WC gives AlPt12Mo3 in No. 123 a magnetic moment of 0.27 μB/atom.
r²SCANh gives hexagonal CrH in P63/mmc (remark: in its own antiferromagnetic order) a magnetic moment of 0.00 μB/atom.
B1WC predicts that C6H15Cl3CuN2O in Pna21 (at 1 GPa) has a magnetic moment of 0.04 μB/atom.
DFT-r2SCAN predicts that RhEuSr2O6 in No. 14 has a magnetic moment of 0.40 μB/atom.
In experiments on FeCl2 (R-3m), the saturation moment per atom is 1.467 μB (single crystal, in a saturating field, 4.2 K, saturation magnetisation above the metamagnetic transition). r²SCAN+U+rVV10 predicts that FeCl2 (iron dichloride) in No. 12 has a magnetic moment of 0.00 μB/atom.
Experimentally, SrFeO3 (Pm-3m) has a saturation moment per atom of 0.7 μB (in a saturating field, 4 K, pulsed-field magnetization along [111]). MS-B86bl gives cubic perovskite strontium ferrate(IV) in No. 221 a magnetic moment of 0.73 μB/atom.
DFT-r2SCAN gives Ga2CoMg6 in No. 44 a magnetic moment of 0.11 μB/atom.
DFT-r2SCAN predicts that La4FeRu3As4O4 in P-4m2 has a magnetic moment of 0.00 μB/atom.